Re2Ta (P-3m1) | PET-OMat-S (machine-learned potential) | wavenumber of the lowest-lying optical phonon at the Brillouin zone centre (negative if imaginary) 130.0 cm⁻¹
Ti2CS (P63/mmc) | DFT (PBE) | K0 180 GPa [expt.: bulk modulus = 191 GPa (MAX phase)]
YAuO2(SeO4) (C2/m) | r²SCAN+rVV10 | ΔHf -1.46 eV per atom
In2ZnS4 (R3m) | hybrid DFT (HSE06) | calculated minimum vertical gap between the valence and conduction bands 1.08 eV [expt.: In2ZnS4 (hexagonal, P63mc): band gap = 2.5 eV (powder, 300 K, UV-Vis diffuse reflectance)]
CsMgPO4 (P21/c) | G0W0@r²SCAN, before the exciton | calculated G0W0 band gap without excitonic effects 8.14 eV
La2ZrS5 (C2/c) | DFT (r2SCAN) | calculated density 4.58 g cm⁻³ | ΔE vs. competing phases 53 meV per atom | E_coh 5.78 eV per atom [expt.: La2ZrS5 (Pnma): density = 5.05 g/cm³]
orthorhombic Cu3AsS4 | hybrid DFT (HSE06) | calculated minimum vertical gap between the valence and conduction bands 0.97 eV [expt.: smallest direct gap = 1.44 eV (optical and photocurrent spectra)]
FeNaK3Cl6 (C2) | r²SCAN+U+rVV10 | calculated VBM–CBM gap 3.05 eV
Ca2AgF7 (P-1) | DFT (r2SCAN) | cell volume per atom 14.1 Å3/atom
CuLa2 (C2/m) | DFT (r2SCAN) | cell volume per atom 29.1 Å3/atom
LiMn2O6As (P-1) | r²SCAN+U | ΔE vs. competing phases 41 meV per atom
Al3BP4 (P-43m) | PET-OMAD-S (machine-learned potential) | G_Hill 51.31 GPa | E_Hill 130.8 GPa | maximum phonon frequency at Γ (simulation cell) 571.0 cm⁻¹ | enthalpy of mixing ΔH_mix from the F-43m end members BP and AlP 151.0 meV per atom | ν_VRH 0.274 | empirically predicted hardness HV 7.748 GPa